Simulation summary

r²SCAN+rVV10 gives orthorhombic Ge$_{3}$TeSe$_{2}$ (Pnma) an E$_{f}$ of -0.1 eV atom⁻¹.
GGA-PBEsol predicts that a (001)-oriented film of Nb$_{2}$Cu (thickness: approx. 9 Å) has a workfunction of 3.7 eV.
non-SCC DFTB (tight binding) gives 15R-SiC (R3m) (+1.6% uniaxial strain along [11-20], other dimensions held) a lowest q = 0 optical phonon frequency ν$_{opt}$ (minus sign if imaginary) of 167.8 cm^-1.
LDA predicts that cubic titanium orthosilicate (F$\bar{4}$3m) has a lowest q = 0 optical phonon frequency ν$_{opt}$ (minus sign if imaginary) of 24.53 cm^-1.
rVV10 gives a 2D sheet of rhombohedral LuH$_{2}$Br (R$\bar{3}$m) (N = 2 layers) a cleaving energy of 0.3 J m-2.
r²SCAN with HSE06 band edges gives a Mg monovacancy in orthorhombic dimagnesium silicate (Cmc2$_{1}$) (site 4a: 0 0.36 0.17) an E(-/2-) - E$_{VBM}$ of 2.02 eV and an E$_{CBM}$ - E(-/2-) of 4.72 eV.
r²SCAN predicts that rhombohedral NiPt$_{3}$ (R$\bar{3}$m) has a CIE 1976 lightness of 87, an a* value of 1, a color parameter b* of 2 and a colour coordinate C* (CIELAB) of 3.
r²SCAN gives monoclinic Sr$_{6}$CaMg$_{2}$ (C2/m) an elastic modulus c$_{44}$ of 7.8 GPa, an elastic modulus c$_{55}$ of 8.2 GPa, an elastic modulus c$_{66}$ of 12.1 GPa, an elastic modulus c$_{15}$ of -5.6 GPa, an elastic modulus c$_{25}$ of 1.9 GPa and an elastic modulus c$_{35}$ of 3.8 GPa.
PBE0 gives orthorhombic Y$_{2}$ScInN$_{4}$ (Cmmm) (ε$_{biax}$ = -2.4% in the (001) plane) a calculated band gap E$_{g}$ of 2.5 eV.
r²SCAN predicts that rhombohedral Na$_{2}$PbSnCl$_{6}$ (R3) has a lowest q = 0 optical phonon frequency ν$_{opt}$ (minus sign if imaginary) of 52.41 cm^-1, a relative permittivity ε$_{r}$ (electronic contribution, averaged over directions) of 3.362, a static refractive index n(0) averaged over directions of 1.833 and a birefringence (n$_{e}$ − n$_{o}$) of -0.005.
MS-B86bl predicts that triclinic Cr$_{3}$NiP$_{4}$ (P$\bar{1}$) (remark: not the ground state; doubtful: it includes the strain energy of another functional's geometry) has a relative energy vs. Pm ordering of 24.43 meV atom⁻¹.
r²SCAN+rVV10 gives hexagonal YScH$_{2}$Br$_{4}$ (P$\bar{6}$m2) an E$_{f}$ of -1.6 eV atom⁻¹.
r²SCAN predicts that orthorhombic SrLaCuS$_{3}$ (Pnma) has a shortest Cu–S bond length of 2.31 Å, a shortest La–S bond length of 2.90 Å and a shortest Sr–S bond length of 3.03 Å.
r²SCAN shifted to the HSE06 gap gives hexagonal TKPP (P6$_{3}$/mmc) a static refractive index n(0) of 1.50, a high-frequency dielectric constant of 2.26, a refractive index at 589 nm of 1.51, a birefringence Δn at long wavelengths of 0.002, a refractive-index anisotropy at 589 nm of 0.002 and an Abbe number V$_{d}$ of 74. Experimentally, K4P2O7 (phase not stated) has a refractive index of 1.495 (at 589 nm, in the basal plane).
r²SCAN gives monoclinic Pt$_{7}$Al$_{3}$ (C2/m) an average atomic basin volume of platinum from Bader analysis of 19.0 Å^3 and an average atomic basin volume of aluminum from Bader analysis of 4.7 Å^3.
TM gives Sc5BiSiSe3S2 (Cm) (remark: doubtful: it includes the strain energy of another functional's geometry) an E$_{f}$ of -1.4 eV atom⁻¹.
GGA-PBEsol gives the (11-20) surface of ScSe (P-6m2) (16.3 Å film) a workfunction of 3.3 eV.
r²SCAN+rVV10 gives IrTh2I2 (C2/m) a reflectance at 450 nm of 31 %, a reflectance at 550 nm of 25 %, a reflectance at 633 nm of 26 % and a reflectance at 650 nm of 26 %.
r²SCAN gives a dilute Zr solute in SrMo6S8 (R-3) (remark: it replaces Mo; with a chemical potential of -0.24 eV for the replaced atom) a solution enthalpy referenced to the pure solute element of -1.91 eV.
r²SCAN predicts that orthorhombic Fe$_{3}$B$_{4}$ (Immm) has an E$_{f}$ of -0.2 eV atom⁻¹.
r²SCAN with HSE06 band edges predicts that Ho on Na's site in Na4MgTeO6 (C2) (site 2b at 0 0.16 0.5) (remark: further charges may be stable; 4f levels left out) has an E(2+/0) - E$_{VBM}$ of 3.44 eV and an E$_{CBM}$ - E(2+/0) of 1.16 eV.
LDA gives rhombohedral barium silicofluoride (R$\bar{3}$m) (+3% [0001] uniaxial strain) (remark: without LO-TO splitting) a highest-frequency Γ mode without LO–TO splitting of 731 cm^-1.
r²SCAN gives RuAsP (Pmn21) a longitudinal e$_{max}$ of 0.14 C/m2, a longitudinal d$_{max}$ of 0.6 pC/N, a highest shear-mode piezoelectric charge coefficient of 1.2 pC/N, a magnitude of the hydrostatic piezoelectric coefficient d$_{h}$ of 0.6 pC/N, a maximum g$_{33}$ over all directions of 2.1 mV m/N and a highest thickness coupling coefficient k_t² of 0.0 %.
r²SCAN+rVV10 predicts that rhombohedral YHI$_{2}$ (R3m) has an EFG tensor eigenvalue V$_{zz}$ for Y of 2.84 ×10²¹ V/m², an electric field gradient asymmetry η at the yttrium nucleus of 0.00, an EFG tensor eigenvalue V$_{zz}$ for H of -0.38 ×10²¹ V/m², an electric field gradient asymmetry η at the hydrogen nucleus of 0.00, an absolute value of the nuclear quadrupole coupling constant of hydrogen of 0.026 MHz and a position of the highest-frequency peak in the hydrogen NQR spectrum of 0.020 MHz.
HSE06 + SOC gives Na2HgPb (F-43m) an intrinsic electrical conductivity divided by the relaxation time at 300 K of 74 ×10¹⁸ per Ω m s, an intrinsic electrical conductivity divided by the relaxation time at 600 K of 76 ×10¹⁸ per Ω m s and an intrinsic electrical conductivity divided by the relaxation time at 900 K of 80 ×10¹⁸ per Ω m s.
r²SCAN predicts that CsCl-type LaCd (Pm$\bar{3}$m) has a DOS at the Fermi level of 0.99 per eV per atom.
HSE predicts that a Si substitutional on Ga in rhombohedral HgGa$_{4}$As$_{4}$Se (R3m) (site 3a: 0 0 0.4) has an E(+/0) - E$_{VBM}$ of 0.98 eV and an E$_{CBM}$ - E(+/0) of 0.00 eV.
r²SCAN gives hexagonal RbCd(CO$_{3}$)F (P$\bar{6}$m2) a mean atomic volume of 15 Å³ per atom. Measurements on RbCd(CO3)F (P-6c2) find a volume of 15.23 Å³/atom (293 K, diffraction).
r²SCAN shifted to the HSE06 gap gives triclinic RaGa$_{2}$SiS$_{6}$ (P1) an energy at which direct absorption first reaches 1 per micrometre of 4.39 eV, a calculated E$_{onset}$ − E$_{g}$ of 0.39 eV, an energy at which direct absorption first reaches 10 per micrometre of 4.62 eV, a direct absorption coefficient at 589 nm of 0.00 per μm and an ideal solar cell efficiency η (thickness L = 0.5 μm, direct absorption) of 0.0 %.
r²SCAN+rVV10 predicts that hexagonal CsRb$_{4}$NaBi$_{2}$ (P$\bar{6}$m2) has a partial DOS of Bi 6s states at E$_{F}$ per eV and Bi atom of 0.001 and a partial DOS of Bi 6p states at E$_{F}$ per eV and Bi atom of 0.31.
HISS predicts that tetragonal Pd$_{2}$Ag$_{2}$Zn (I4/mmm) has a bulk modulus K of 118 GPa.
r²SCAN+D4 gives orthorhombic carbon disulphide (Cmce) a mean atomic volume of 26 Å³ per atom.